crystal & space group & case & theory & remark & result & expt. \\
\hline
KLaS$_{2}$(0001) [R$\bar{3}$m]/BN(0001) [P6$_{3}$/mmc] stack & - & - & r2SCAN+rVV10 with HSE06 band edges & - & valence offset (film less substrate) 3.12 eV; conduction offset (film less substrate) 1.04 eV & - \\
PaSc$_{3}$Rb$_{3}$S$_{8}$ & R$\bar{3}$m & - & r2SCAN+rVV10 & - & effective density of valence states at 300 K 4.9e+20 per cm³; distance to the next valence band of its spin 2.21 eV; distance to the valence top of the other spin 2.14 eV & - \\
SnC$_{5}$Si$_{2}$ & Amm2 & - & MACE-MPA-0 (machine-learned potential) & - & bulk modulus 81 GPa & - \\
Al$_{2}$LiF$_{7}$ & C2/c & - & a fit to the RPA's screening (on r2SCAN's bands) & - & inverse range of the screening 1.51 Å⁻¹ & - \\
W$_{7}$Ti$_{3}$N$_{12}$ & P$\bar{3}$1m & - & r2SCAN meta-GGA & the magnetic order is undecided & net moment 0.04 μB per atom & - \\
V$_{6}$BP$_{2}$ & P$\bar{6}$2m & - & r2SCAN meta-GGA & - & wavelength (dip in reflectance) 440 nm; reflectance (dip in reflectance) 53 % & - \\
V$_{4}$Ba$_{2}$Te$_{3}$O$_{18}$ & C2/c & - & r2SCAN meta-GGA & - & elastic constant (C44) 16.7 GPa; elastic constant (C55) 38.7 GPa; elastic constant (C66) 17.1 GPa; elastic constant (C15) 3.4 GPa; elastic constant (C25) -2.0 GPa; elastic constant (C35) 14.3 GPa & - \\
AlGaNAs & Pmn2$_{1}$ & - & HSE06 hybrid DFT & - & density of states within about 0.2 eV of the Fermi level 0.053 states/eV per atom & - \\
rutile-type silica & - & - & PET-OMAD-S (machine-learned potential) & - & shear modulus (Hill average) 203.4 GPa; Young's modulus (Hill average) 491.7 GPa; elastic constant C11 401.4 GPa; elastic constant C12 190.8 GPa; elastic constant C13 179.9 GPa; elastic constant C33 687.0 GPa & shear modulus 220 GPa (ultrasonic sound velocities), Young's modulus 536.2 GPa (stishovite), C11 466 GPa (stishovite, Brillouin scattering), C12 211 GPa (stishovite (rutile structure), 298 K), C13 203 GPa (stishovite (rutile structure), 298 K), C33 776 GPa (stishovite (rutile structure), 298 K) \\
Al$_{5}$Pt$_{3}$Ce & Pnma & - & r2SCAN meta-GGA & - & volume 17.4 Å³ per atom & volume 17.29 Å³/atom (291 K, diffraction) \\
Ga$_{6}$Sr$_{5}$O$_{14}$ & P2$_{1}$/c & nitrogen-on-oxygen substitution & the study of a defect (r2SCAN, along one configuration coordinate) & - & defect's Huang-Rhys factor 23.8; room-temperature width of the acceptor's emission band 0.63 eV & - \\
C6H6Cl2N2O & P-1 & - & DD-RSH-CAM & - & calculated band gap 5.90 eV & - \\
Pt$_{2}$LaSr & Amm2 & (100) slab, SrPt termination above LaPt & r2SCAN meta-GGA & - & work function 2.52 eV & - \\
Pt$_{6}$ZrSm & Fm$\bar{3}$m & - & r2SCAN meta-GGA & - & bulk modulus 209 GPa & - \\
TiIr$_{3}$(100) [Pm$\bar{3}$m]/Ca$_{4}$Al$_{6}$O$_{13}$(100) [I$\bar{4}$3m] interface & - & - & r2SCAN+rVV10 & - & shortest distance across 1.83 Å; interface dipole 3.09 eV & - \\
CIPSe & P$\bar{3}$1c & - & r2SCAN+rVV10 & - & bulk modulus 31 GPa & - \\